AlRuCoMn (#216) by r2SCAN+SOC → orbital moments (spins along [1 −1 1], Ru) -0.021 μB, orbital moments (spins along [110], Ru) -0.001 μB
RuSc3K4O8 (#166) by r²SCAN → hole mass (in the ab plane) 4.0 m_e, hole mass (along c) 29 m_e
InAuAg2Mg2Sc2 (#115) by r²SCAN → electrons per atom (filled shells, Sc 3d) 2.0, band centre from the Fermi level (filled shells, Sc 3d) -1.82 eV, electrons per atom (filled shells, Ag 4d) 9.8, band centre from the Fermi level (filled shells, Ag 4d) -5.25 eV, electrons per atom (filled shells, Au 5d) 9.7, band centre from the Fermi level (filled shells, Au 5d) -5.02 eV
Sn4PtNi3Sr2 (#115) by r²SCAN → field gradient Vzz (Sr) 0.70 ×10²¹ V/m², field gradient's asymmetry (Sr) 0.81, quadrupole coupling size (Sr) 5.14 MHz, highest NQR line (Sr) 0.809 MHz
CuB2S4O16 (#2), neutral oxygen vacancy, Wyckoff position 2i (0.3, 0.49, 0.79), O-rich limit by r²SCAN → unrelaxed formation energy 2.23 eV, change of net moment 0.0 μB
Na2GeOSe2 (#36) by HSE → computed band gap 2.75 eV
Mn2CaI6 (#162) by r2SCAN+U+rVV10 → distance to the next valence band of its spin 0.00 eV
Sc5HfN5 (C2/m) by r²SCAN → bulk modulus 193 GPa
Sr2CoNbO6 (Fm-3m) by r2SCAN+U → nearest neighbours (Co–O) 1.91 Å, nearest neighbours (Nb–O) 1.97 Å, nearest neighbours (Sr–O) 2.75 Å
NpNi2 (Fd-3m) by r²SCAN → permittivity at 633 nm (ε1) -0.22, permittivity at 633 nm (ε2) 27
Lu3GdS6 (#11), 300 K by r²SCAN → frequency below which heat is carried (50%) 44 cm-1, frequency below which heat is carried (90%) 98 cm-1
AlNiDy3S7 (#173) by r2SCAN shifted to the HSE06 gap (remark: 4f levels left out) → onset of direct absorption at 1 per μm 2.99 eV, computed onset above band gap 0.11 eV, onset of direct absorption at 10 per μm 3.10 eV, direct absorption at 589 nm 0.00 per μm, efficiency of an ideal solar cell 0.5 μm thick by direct absorption 4.4 %
Zn3Fe2 (#139) by r²SCAN → width of the hyperbolic range of photon energy 0.00 eV, chroma C* 6, lightness L* 79, redness a* 3, yellowness b* 5, least plasma energy over polarisations 6.41 eV
Pb3Y5 (#193) by BLYP → formation energy -0.57 eV per atom [lab value: formation enthalpy = -519 kJ/mol, or -0.672 eV per atom (by direct synthesis calorimetry)]
Fm-3m HfN(100) on Fd-3m TiW(100) [bcc (100)] by r2SCAN+rVV10 → work of separation 5.03 J/m², shortest distance across 2.16 Å, contact potential -1.67 eV
AgMg2BaSi (#107) by DFT-LDA → density of states within about 0.2 eV of the Fermi level 0.428 states/eV per atom
Sc2CoSiGe (C2/m) by PBEsol+DMFT → largest lasting moment of a d shell in the paramagnet 0.133 μB, largest instantaneous moment of a d shell 1.386 μB, mass enhancement of the quasiparticles 1.121
Al13Fe3 (#161), (10-11) slab, outermost layer FeAl3, subsurface Al by r²SCAN → work function 4.39 eV
Ga2CuPt4La (#12), under biaxial strain of +1.5% in the (001) plane by r²SCAN → lattice constant a 7.485 Å, lattice constant b 4.318 Å, lattice constant c 9.116 Å, density 13.15 g/cm³, mean distance to the nearest neighbour 2.629 Å, shortest distance from La to its first shell of neighbours 3.131 Å
Sn3TeSe8 (#166) by HSE → computed band gap 0.30 eV
Cs2Hg3I8·H2O (#8) by r2SCAN+rVV10 → hole mass (at 9° from a) 1.3 m_e, hole mass (along b) 1.8 m_e, hole mass (at 9° from the normal to the ab plane) 3.4 m_e
Al2Zr8C3N3 (#164) by r²SCAN → colour CIELAB (L*) 80, colour CIELAB (a*) -2, colour CIELAB (b*) 8, colour CIELAB (C*) 9
Al0.875Ga0.125N/Al0.5Ga0.5N on AlN(0001) by HSE06+SOC (remark: this method failed a lab check: barrier for holes) → hole barrier from the first layer into the second -0.394 eV
Cr3B7O13I (F-43c) by r2SCAN+U → net magnetic moment 0.00 μB per atom